## Lu₂IrPd [P4/mmm]
DFT (r2SCAN) results
density: 13.98 g/cm³
cohesive energy: 5.96 eV/atom
states at Fermi level: 0.511 per eV per atom

## Y2NiGe3 [P6/mmm]
DFT (r2SCAN) results
formation energy: -0.82 eV per atom

## Zn₂SeCl₂ [P4̄m2]
r²SCAN+rVV10 results
remark: or more
hole mass in the heaviest direction: 50 mₑ

## ScYN₂ [P4/nmm]
DFT (PBEsol) results
formation energy: -1.93 eV per atom

## AgLi5AlSn [R3m], neutral Li vacancy (next to 3 Ag, 3 Al, 7 Li and 1 Sn), 32-atom cell
DFT (PBEsol) results
density of states within about 0.4 eV of the Fermi level: 0.340 states/eV per atom

## BaMg3S4 [Pm-3m]
DFT (PBEsol) results
density: 3.165 g/cm³
mean distance to the nearest neighbour: 2.811 Å
lattice constant a: 5.621 Å
mean distance from Mg to its 6 nearest neighbours: 2.811 Å
mean distance from Ba to its 6 nearest neighbours: 2.811 Å

## LaRu2Ga3 [P6/mmm]
DFT (PBE) results
density: 8.34 g/cm³
energy above competing phases: 60 meV/atom
cohesive energy: 4.68 eV/atom
states at Fermi level: 0.93 per eV per atom

## Sn4GeSiO8 [P3m1]
SevenNet-l3i5 (machine-learned potential) results
formation energy: -1.43 eV per atom

## BaAlGeH [P3m1], +2% biaxial strain in the (0001) plane, other dimensions held
BLYP results
remark: doubtful
hole mass (harmonic mean over directions): 0.184 m_e

## Rb2CuF4 [Cmce]
DFT (r2SCAN) results
formation energy: -2.55 eV per atom

## ScCuBe₄ [Cmmm]
DFT (r2SCAN) results
magnetic moment: 0.00 μB per atom

## MnP-type PdGe [Pnma]
PBEsol, quasi-harmonic to first order results
mean linear thermal expansion at 300 K by PBEsol: 11.9 10⁻⁶/K
mean linear thermal expansion from 300 to 1000 K by PBEsol: 12.4 10⁻⁶/K
mean Grüneisen parameter at 300 K by PBEsol: 2.02

## InAg₂Sb [P6̄m2]
PET-MAD-S 1.6 (machine-learned potential) results
formation energy: 0.04 eV per atom

## bct In, +2% uniaxial strain along [100]
DFT (PBEsol) results
volume: 25.6 Å³ per atom
lab value: unstrained In (I4/mmm): volume = 25.49 Å³/atom (diffraction)

## VTaNbC₃ [I4mm]
DFT (PBEsol) results
lowest optical phonon at the zone centre (negative if imaginary): 156.7 cm⁻¹

## Nb2CN [P-3m1], P-3m1 order with 25% unlike pairs
PW91 results
calculated band gap: 0.00 eV

## PbCl2 [Fm-3m]
DFT (PBEsol) results
density: 5.568 g/cm³
mean distance to the nearest neighbour: 2.998 Å
lattice constant a: 6.922 Å
mean distance from the Cl site to its 4 nearest neighbours: 2.998 Å
lab value: PbCl2 (phase not stated): density = 5.899 g/cm³ (273 K, prefused)

## Cd₄SSe₃ [Cm], (010)-oriented surface, 6.5 Å film
HSE06@PBE results
calculated smallest direct gap: 2.536 eV

## Sn(SCN)2 [P-1]
hybrid DFT (HSE06) results
calculated least direct gap: 3.24 eV
lab value: optical gap = 3.37 eV (powder, diffuse reflectance)

## WS₂, 2D form
optB88-vdW results
ionization energy: 5.92 eV

## Ac₂Th₂O₆Te [I4/mmm]
DFT (r2SCAN) results
magnetic moment: 0.00 μB per atom

## 2H graphite (C)
optB88-vdW results
volume: 8.8 Å³ per atom
lab value: volume = 8.82 Å³/atom (diffraction)

## Li2BeCl4 [Pmn21]
DFT (r2SCAN) results
volume: 21.6 Å³ per atom

## AuCl [I4₁/amd]
hybrid DFT (HSE06) results
calculated least direct gap: 2.29 eV